Computed values

Sc3In2 in R-3m; DFT-r2SCAN; interband ε2 averaged over 800–2500 nm: 29
Zr4AuGa in P4/mcc; DFT-r2SCAN; abs. cross section per particle volume (small sphere in water, 400–700 nm): 19 μm²/μm³; abs. cross section per particle volume (small sphere in water, 700–1350 nm): 5.7 μm²/μm³
europium stannate pyrochlore; DFT-r2SCAN; energy above hull (E_hull): 0.0 meV per atom; cohesive energy: 5.35 eV per atom; crystal density: 7.48 g/cm3; ΔEf with SOC: -2.560 eV per atom [expt.: formation enthalpy = -2889 kJ/mol (drop solution calorimetry with the oxides' enthalpies)]
Ba2BiAlTe5 in Cmc21; r2SCAN+rVV10 shifted to the HSE06 gap; calculated offset of the absorption onset above the band gap: 0.21 eV; direct optical absorption onset E_onset at 10 μm⁻¹: 2.55 eV; direct optical absorption coefficient α at λ = 589 nm: 1.6 per μm; photovoltaic efficiency limit of a 0.5 μm film from direct optical transitions: 20.0 %